Calculations on C14H14N4O2 (P-1) with r2SCAN meta-GGA yield an Eg (r2SCAN, no SOC) of 4.02 eV.

With r2SCAN meta-GGA, we obtain for ScLiNa2Br6 (R3) an Eg (r2SCAN, no SOC) of 3.60 eV.

Calculations on ZrBiAgS4 (Imma) with r2SCAN meta-GGA yield an Eg (r2SCAN, no SOC) of 0.92 eV.

With r2SCAN meta-GGA, we obtain for V2Bi4O11 (Cm) an Eg (r2SCAN, no SOC) of 2.83 eV.

Calculations on Ac2CeRb2O6 (C2/m) with r2SCAN meta-GGA yield an Eg (r2SCAN, no SOC) of 2.57 eV.

Calculations on Y4Te4O26S4 (P-1) with r2SCAN meta-GGA yield an Eg (r2SCAN, no SOC) of 4.22 eV.

With r2SCAN meta-GGA, we obtain for KNaAl2O9As2 (Pnma) an Eg (r2SCAN, no SOC) of 4.57 eV.

With r2SCAN meta-GGA, we obtain for Al5Ga4Cs3 (I-4m2) an Eg (r2SCAN, no SOC) of 0.12 eV.

Calculations on AlPSe4 (P222) with r2SCAN meta-GGA yield an Eg (r2SCAN, no SOC) of 1.86 eV.

With r2SCAN meta-GGA, we obtain for C11H19N3O6 (P-1) an Eg (r2SCAN, no SOC) of 3.45 eV.

With r2SCAN meta-GGA, we obtain for Pa4Li3NaO12 (Im-3) an Eg (r2SCAN, no SOC) of 3.49 eV.

With r2SCAN meta-GGA, we obtain for phenakite-type ZnLiAsO4 an Eg (r2SCAN, no SOC) of 3.86 eV.

With r2SCAN meta-GGA, we obtain for K3Rb3Se4S2 (P-62m) an Eg (r2SCAN, no SOC) of 1.21 eV.

Calculations on PdSeO3 (Pnma) with r2SCAN meta-GGA yield an Eg (r2SCAN, no SOC) of 1.37 eV. In experiments on PdSeO3 (P21/m), the optical gap is 2.71 eV (nanostructure, 2 layers, UV-vis absorption).

With r2SCAN meta-GGA, we obtain for ZnSrOSe (P6_3mc) an Eg (r2SCAN, no SOC) of 2.64 eV.

With r2SCAN meta-GGA, we obtain for Ba2SnS4 (P21/c) an Eg (r2SCAN, no SOC) of 2.46 eV.

With r2SCAN meta-GGA, we obtain for RhBa4NBr2 (P2/m) an Eg (r2SCAN, no SOC) of 0.61 eV.

Calculations on C8H8N2O2S4Zn (P-1) with r2SCAN meta-GGA yield an Eg (r2SCAN, no SOC) of 3.08 eV.

With r2SCAN meta-GGA, we obtain for Ga2Sr2S5 (Pbca) an Eg (r2SCAN, no SOC) of 3.16 eV.

With r2SCAN meta-GGA, we obtain for C10H8N8 (P-1) an Eg (r2SCAN, no SOC) of 2.83 eV.

Calculations on NH3BH3 (Cmc2_1) with r2SCAN meta-GGA yield an Eg (r2SCAN, no SOC) of 6.53 eV.

Calculations on ZnBeSe2 (R3m) with r2SCAN meta-GGA yield an Eg (r2SCAN, no SOC) of 2.89 eV.

With r2SCAN meta-GGA, we obtain for ReCaO4Cl (C2/m) an Eg (r2SCAN, no SOC) of 3.26 eV.

Calculations on In3LiCs2F12 (R-3m) with r2SCAN meta-GGA yield an Eg (r2SCAN, no SOC) of 5.24 eV.